r2SCAN predicts that AuAg₂PS₄ (Fmm2) has an a-axis electron effective mass of 0.13 m₀, an effective mass of electrons along the crystallographic c axis of 0.40 m₀ and a me*[010] of 0.61 m₀. r2SCAN+rVV10 predicts that C6H3N3O9 (P21) has a hole mass along the b-axis of 1.4 m₀ and a m*h,∥c of 3.3 m₀. r2SCAN+rVV10 with HSE06 band edges gives the hexagonal BN(0001)/ScAlN₂(010) [wurtzite (10-10)] heterointerface a valence band step from ScAlN₂ to BN of -1.86 eV and a conduction band step from ScAlN₂ to BN of -0.558 eV. r2SCAN predicts that the (100) surface plane of Ta₁₂O₂₉ (C2/m) (outermost layer a half layer of O, subsurface Ta, O (out of TaO), a half layer of O, Ta (out of TaO), O, O, a half layer of O and Ta) has a mean tensile surface stress (τ11 + τ22)/2 of 6.3 N/m. PBEsol predicts that the (010) surface plane of Ga₂In₃As₃Sb₂ (Imm2) (d_slab = 6.5 Å) (remark: doubtful) has a work function φ of 4.54 eV. r2SCAN predicts that LaHfNbO6 (P-31c) has a La RMS displacement per axis at 298 K of 0.090 Å, a Hf RMS displacement per axis at 298 K of 0.075 Å, a Nb RMS displacement per axis at 298 K of 0.073 Å and an O RMS displacement per axis at 298 K of 0.090 Å. PBEsol predicts that TiHf₄C₂N₃ (Immm) has a N(E) within ~0.4 eV of EF of 0.309 states/eV per atom. r2SCAN with spin–orbit coupling predicts that holes in In₈As₇P (F4̄3m) (remark: The undoped crystal's own electrons and holes change the coefficient by 10 μV/K or more up to 10¹⁸ per cm³ at 300 K, up to 10¹⁹ at 600 K and up to 10¹⁹ at 900 K, and the second set's often at heavier doping and lower temperature too. Those values, of which some even have their sign reversed, hang on the gap, and on giving electrons and holes the same relaxation time. r2SCAN usually makes a gap too narrow. HSE06 gives these bands a gap of 0.47 eV) has a thermopower at room temperature for a doping level of 1e+18 cm⁻³ of 407 uV/K, a thermopower at room temperature for a doping level of 1e+19 cm⁻³ of 255 uV/K, a thermopower at room temperature for a doping level of 1e+20 cm⁻³ of 104 uV/K and a thermopower at room temperature for a doping level of 1e+21 cm⁻³ of 42 uV/K. r2SCAN+rVV10 gives CoS₂(100) grown on CoAl₂O₄(100) a minimum interfacial distance of 1.90 Å and a dipole potential step across the interface of -0.58 eV. r2SCAN predicts that InGa5N4 (Cm) has a volume per atom of 13.6 Å³ per atom. r2SCAN gives Bi₃ZnZr₅ (P6₃/mcm) a formation enthalpy of -0.52 eV atom⁻¹. r2SCAN+rVV10 predicts that amorphous Ge21S65Te14 (remark: a learned potential made the glass) has a site-averaged Ge Born charge of 2.56 e, a site-averaged S Born charge of -1.00 e and a site-averaged Te Born charge of 0.83 e. derived from AMSET without the carriers' screening of phonons (r2SCAN's bands fitted to HSE06's, with spin-orbit coupling), and from the phonons' Boltzmann equation (r2SCAN) predicts that half-Heusler FeNbSb has a maximum p-type thermoelectric figure of merit at 900 K (κL scaled from 300 K) of 0.69. LDA gives neutral V_P (site 1 of 3) in CuGe₂P₃ (Cc) (vs. pure elements, 36 atoms/cell) (remark: doubtful: it includes the strain energy of another functional's geometry) a formation energy E_f of 1.71 eV. r2SCAN+rVV10 gives CdTl₂LiCl₅ (Cmc2₁) an E_hull of 21 meV atom⁻¹, a cohesive energy of 3.07 eV atom⁻¹, a calculated density of 5.03 g/cm^3 and an E_form (SOC) of -1.447 eV atom⁻¹. r2SCAN+rVV10 gives IrRhSr₂Ge₂ (Ibam) a shortest Ir–Ge bond length of 2.46 Å, a shortest Rh–Ge bond length of 2.47 Å and a shortest Sr–Ge bond length of 3.21 Å. PBEsol predicts that chalcostibite CuSbS₂ (-2.4% equibiaxial strain in (100)) has a calculated minimum direct energy gap of 1.000 eV. Measurements on unstrained CuSbS2 (Pnma) find a smallest direct gap of 1.6 eV (300 K, optical absorption). AMSET without the carriers' screening of phonons (r2SCAN's bands fitted to HSE06's, with spin-orbit coupling) predicts that BiHgSrNa (P4₂/mmc) has an intrinsic hole–polar-phonon scattering rate at room temperature of 22.0 per ps. PBEsol predicts that CdBaOPo (P6₃mc) (+0.75% equibiaxial strain in (101̄0)) (remark: doubtful) has a total (electronic + ionic) dielectric constant of 14.6. r2SCAN gives Al₃AgCs₂F₁₂ (R3̄m) a formation enthalpy of -3.45 eV atom⁻¹. r2SCAN predicts that Ir₂TiHfY (I4̄m2) has a second-order elastic constant C11 of 181 GPa, a second-order elastic constant C12 of 136 GPa, a second-order elastic constant C13 of 126 GPa, a second-order elastic constant C33 of 229 GPa, a second-order elastic constant C44 of 25.4 GPa and a second-order elastic constant C66 of 60.0 GPa. r2SCAN with spin–orbit coupling predicts that AlCdSbTe (R3m) has an intrinsic Seebeck coefficient at 900 K of -420 uV/K. SevenNet-l3i5 (machine-learned potential) gives RhMn (Pm3̄m) (remark: not the ground state) a volume per atom of 14.1 Å³ per atom. In experiments on RhMn (Pm-3m), the volume is 14.10 Å³/atom (diffraction). r2SCAN+rVV10 predicts that SbAs (Pbam) has a G-modulus of 16 GPa and a modulus of elasticity of 41 GPa.